Calculated properties

BLYP predicts that LiAgAl2Se4 (I-42m) has a volume of 25.9 Å³ per atom.

SevenNet-0 (machine-learned potential) gives Mn14FeGa (Amm2, no. 38) a volume of 11.0 Å³ per atom.

DFT (PBEsol) predicts that HfTi2Cr2N5 (R3m, no. 160) (+1.6% biaxial strain in the (0001) plane) has a volume of 9.6 Å³ per atom.

PET-OMat-S (machine-learned potential) predicts that C40 TaSi2 (P6_422, no. 181) has a volume of 14.7 Å³ per atom. Experimentally, it has a volume of 14.47 Å³/atom (diffraction).

r2SCAN meta-GGA predicts that Lu5Sn3 (P6_3/mcm, no. 193) has a volume of 26.3 Å³ per atom.

r2SCAN meta-GGA predicts that HfVZn2 (Pmn21) has a volume of 15.8 Å³ per atom.

r2SCAN+rVV10 gives CsK2P (P6_3mc, no. 186) a volume of 37.6 Å³ per atom.

r2SCAN meta-GGA predicts that LaRu4P4 (P4/mmm, no. 123) has a volume of 17.9 Å³ per atom.

SevenNet-l3i5 (machine-learned potential) gives Cs2LiMnCl6 (Fm-3m, no. 225) a volume of 27.1 Å³ per atom.

r2SCAN meta-GGA gives BaCu2Ga3 (P6/mmm, no. 191) a volume of 18.8 Å³ per atom.

DFT (PBEsol) predicts that Sc2Ti6N (Fm-3m) (-1.5% uniaxial strain along [001]) has a volume of 16.2 Å³ per atom.

r2SCAN meta-GGA predicts that PaBC (Cmcm) has a volume of 12.8 Å³ per atom.